Simulation summary

| Formula | Symmetry | System | Theory | Volume [Å³/atom] | experiment |
|---|---|---|---|---|---|
| sphalerite-type cadmium telluride | - | P = 1 GPa | DFT-LDA | 32 | CdTe (F-43m) at ambient pressure: volume = 34.01 Å³/atom (diffraction) |
| AlGeSb | P3̄m1 | - | PET-OMAD-S (machine-learned potential) | 28 | - |
| wurtz-stannite CCdTS | - | - | r²SCAN | 21 | - |
| AlGa₆LaN₈ | P4̄2m | - | WC | 12 | - |
| Zn11Sn3Ge4Sb2Te10 | P3m1 | - | r2SCAN+rVV10 | 28 | - |
| CsAg2RuBr8 | P-1 | - | r2SCAN+rVV10 | 29 | - |
| Sc2HfAlC | P4/mmm | - | r²SCAN | 18 | - |
| Nb₂SnBiS₄ | P3m1 | - | r2SCAN+rVV10 | 21 | - |
| Al₉PdSr | P6₃/mmc | - | r²SCAN | 19 | - |
| CoTi₁₀As₅ | I422 | - | r²SCAN | 15 | - |
| Cd2Sn3O8 | C2/m | - | PET-OMat-S (machine-learned potential) | 14 | - |
| stannite copper cadmium germanium selenide | I4̄2m | (001) plane strained biaxially by -2% | GGA-PBEsol | 22 | - |
| YNi3Si2 | P63/mmc | - | r²SCAN | 14 | - |
| LaLi₂AgP₂ | P3̄m1 | - | r²SCAN | 18 | - |
| Ti2NbSn | P4/mmm | - | WC | 18 | - |
| TaTiS₃Se | P3m1 | - | r2SCAN+rVV10 | 20 | - |